Task: give the experimental result for TbCo2B2 (ThCr2Si2 type, I4/mmm, Z = 2).
Answer: unit-cell volume 120.7 Å³

Q: What unit-cell volume has been measured for Cr2Te3 (P-31c, Z = 4, diffraction)?
A: 485.5 Å³.

Q: What unit-cell volume has been measured for SnMg2O4 (H1_1 (spinel type), Fd-3m, Z = 8, diffraction)?
A: 636.1 Å³.

Q: What unit-cell volume has been measured for AlB4H20N (Fddd, 208 atoms per cell, 240 K, diffraction)?
A: 1859 Å³.

Task: give the experimental result for C10H5FNO (P-1, Z = 2, 293 K, diffraction).
Answer: unit-cell volume 393.7 Å³

Task: give the experimental result for NbSn2 (Fddd, Z = 16, diffraction).
Answer: unit-cell volume 1062 Å³

Q: What unit-cell volume has been measured for FeS (troilite, P-62c, Z = 12)?
A: 362.7 Å³.

Task: give the experimental result for CoH6C4O6 (P21/c, 34 atoms per cell, 298 K, diffraction).
Answer: unit-cell volume 340.3 Å³

Q: What unit-cell volume has been measured for Ge3PbO7 (Pbca, Z = 8, diffraction)?
A: 1193 Å³.

Q: What unit-cell volume has been measured for Mn3Si (Fm-3m, 16 atoms per cell, diffraction)?
A: 186.7 Å³.

Q: What unit-cell volume has been measured for Ti5Sn3 (D8_8, P63/mcm, 16 atoms per cell)?
A: 307.9 Å³.

Q: What unit-cell volume has been measured for GdRh3B (cubic perovskite, Pm-3m, 5 atoms per cell, powder XRD)?
A: 73.61 Å³.